Computed values

DFT (r2SCAN) gives the (113) surface plane of Rh5 Zr3 (space group Cmcm) a workfunction of 3.9 eV. DFT (r2SCAN) predicts that the (001) surface plane of B4 Fe2 Mn1 (space group Immm) (Fe-terminated, with B beneath) has a workfunction of 4.1 eV. DFT (r2SCAN) predicts that the (211) surface of BaB6 (space group Pm-3m) has a workfunction of 3.4 eV. When BaB6 (Pm-3m) is measured, the work function is 3.45 eV (Richardson work function, thermionic emission). DFT (r2SCAN) predicts that the (112) surface plane of Co5 Ga6 (space group Immm) has a workfunction of 4.5 eV. DFT (r2SCAN) predicts that the (211) surface plane of vanadium (V) (space group Im-3m) has a workfunction of 3.9 eV. When V (Im-3m) is measured, the work function is 4.3 eV. DFT (r2SCAN) gives the (110) surface plane of Cr1 Mo4 (space group I4/m) (14.6 Å thick film) a workfunction of 4.0 eV. r2SCAN+rVV10 predicts that the (01-11) surface plane of Ag1 Bi2 Ni1 (space group P-3m1) (spin polarization neglected) has a workfunction of 4.3 eV. r2SCAN+rVV10 gives the (110) surface of Ba2Rh2Sn (space group C2/c) a workfunction of 2.2 eV. DFT-PBEsol predicts that the (110) surface plane of Bi1 In1 Ni1 (space group F-43m) (9.0 Å thick film) has a workfunction of 4.3 eV. DFT (r2SCAN) gives the (111) surface plane of Ge6 Y5 (space group Cmmm) a workfunction of 3.8 eV. DFT-PBEsol gives the neutral V_In defect (6-fold site) in a sheet of In3 Se4 (28-atom host supercell) (remark: doubtful) a workfunction of 5.7 eV. DFT (r2SCAN) predicts that the (110) surface plane of Co2 Fe1 Ni2 Pt3 (space group P4mm) (3.8 Å thick film) has a workfunction of 5.0 eV.